Computed values

Ga2 Mn1 S3 Te1 (P1) by DFT-r2SCAN (remark: without LO-TO splitting) => highest zone-center phonon frequency 342 cm⁻¹
Cd2 Te7 Zn5 (P1), Al at the Zn position (Al_Zn) (site 2 of 5), site fraction 1/10 by DFT-HSE06 => calculated widest gap near the Fermi level 1.741 eV, calculated gap between filled and empty levels 0.000 eV
Ba1 O8 Te1 V2 (P21/c), F at the O position (F_O), at (0.37, 0.54, 0.95) on a 4e lattice site by r2SCAN with HSE06 band edges => zero phonon line (hole capture at charge 0) 2.27 eV, relaxation energy (hole capture at charge 0) 1.19 eV, mean phonon energy (hole capture at charge 0) 67 meV, classical barrier to nonradiative capture (hole capture at charge 0) 0.24 eV, emission peak if radiative (hole capture at charge 0) 1.08 eV, emission width at 300 K (hole capture at charge 0) 0.72 eV
Nb2 Ta1 W1 (P4/mmm) by DFT-r2SCAN => volume 17.4 Å³ per atom
MgGeN2 (magnesium germanium nitride) (R-3m), +0.5% [11-20] uniaxial strain by PBEsol+D3 => calculated band gap 2.34 eV [measured: MgGeN2 (Pna21): band gap 4.28 eV (film, optical transmittance)]
Co6 La12 Zn1 (Im-3) by DFT-r2SCAN => quadrupole coupling size (Co) 33.4 MHz, highest NQR line (Co) 7.15 MHz, field gradient Vzz (Zn) -0.20 ×10²¹ V/m², field gradient's asymmetry (Zn) 0.14, quadrupole coupling size (Zn) 0.599 MHz, highest NQR line (Zn) 0.179 MHz
K3Cr2Cl9 (P63/m) by r2SCAN+U+rVV10 => nearest neighbours (Cr–Cl) 2.28 Å, nearest neighbours (K–Cl) 3.29 Å
SnS0.75Te0.25 (Pnma), random alloy by r2SCAN+rVV10 => volume 26.8 Å³ per atom
Y2Zr2O7 (yttrium zirconate) (Fd-3m) by DFT-r2SCAN => bulk over shear modulus 1.83, longitudinal sound speed 7.50 km/s, transverse sound speed 4.22 km/s, mean sound speed 4.69 km/s, Debye temperature 592 K, minimum lattice thermal conductivity 1.6 W/(m K)
KGdP2O7·2H2O (P21/c) by DFT-r2SCAN => quadrupole coupling size (Gd) 228 MHz, highest NQR line (Gd) 116 MHz
Ni6 Sn1 Zr1 (P4/mmm) by DFT-r2SCAN => wavelength (dip in reflectance) 430 nm, reflectance (dip in reflectance) 48 %
antifluorite Li2Te (Fm-3m), -1% biaxial strain in the (001) plane by DFT-PBEsol => energy relative to the unstrained cell 0.749 meV/atom, mean in-plane stress, positive in tension -0.543 GPa
Ca2 Fe1 O6 Re1 (P21/c) by r2SCAN+U => elastic constant (C44) 86.1 GPa, elastic constant (C55) 64.6 GPa, elastic constant (C66) 62.1 GPa, elastic constant (C15) 9.4 GPa, elastic constant (C25) -6.3 GPa, elastic constant (C35) 9.4 GPa
Ba2 Gd1 O4 (I4/mmm) by DFT-r2SCAN => largest atomic moment 6.64 μB, magnetisation 0.54 T, size of the spin polarisation at Fermi level 100 %, lead of parallel spins over the best other order 16 meV per magnetic atom
F6 Ga4 Ni3 O6 (I-43m) by PBE+U => net magnetic moment 0.10 μB per atom
(001)-oriented Bi1 P1 Sr3 surface (Pnma), terminated by 2 Sr, with Sr beneath, from the bulk band edges by r2SCAN+rVV10 => surface ionization energy 3.07 eV
Ge1 O4 Sn3 (R3) by r2SCAN+rVV10 => volume 17.1 Å³ per atom
Ba2 Ga1 Ge3 Pt4 (P-4m2) by DFT-r2SCAN => states at the Fermi level per eV per atom of its element (Ba 5d) 0.57, states at the Fermi level per eV per atom of its element (Pt 5d) 0.35, states at the Fermi level per eV per atom of its element (Ga 4s) 0.042, states at the Fermi level per eV per atom of its element (Ga 4p) 0.70, states at the Fermi level per eV per atom of its element (Ge 4s) 0.056, states at the Fermi level per eV per atom of its element (Ge 4p) 0.60
Ba1 Na1 P1 (P-62m), temperature: 600 K by r2SCAN+rVV10 => lattice thermal conductivity within one 100 nm grain (a) 0.86 W/(m K), lattice thermal conductivity within one 100 nm grain (b) 0.86 W/(m K), lattice thermal conductivity within one 100 nm grain (c) 1.1 W/(m K)
monoclinic ZrO2 (P21/c), Ta on Zr's site next to a vacancy of O by DFT-r2SCAN => metastable transition level above valence band (-1/-2) 4.31 eV, metastable transition level above valence band (-2/-3) 4.40 eV
Al1 Se1 Si1 (R-3m) by r2SCAN+rVV10 => mean electron effective mass 0.67 electron masses
(110)-oriented Ag2 Al1 B1 Se4 surface (I-4), Se-terminated, with AgB beneath, from the bulk band edges by DFT-r2SCAN => surface electron affinity 3.96 eV
S5 Tb2 Zr1 (Pnma) by DFT-r2SCAN => electron mass (along b) 0.49 m_e, electron mass (along c) 0.96 m_e, electron mass (along a) 1.3 m_e
Ir2 Ni1 Rh1 (I-4m2) by DFT-r2SCAN => sizes of spin moments (with spin-orbit coupling, Ni) 0.66 μB, sizes of spin moments (with spin-orbit coupling, Rh) 0.18 μB, sizes of spin moments (with spin-orbit coupling, Ir) 0.16 μB, net spin moment (with spin-orbit coupling) 1.11 μB per formula unit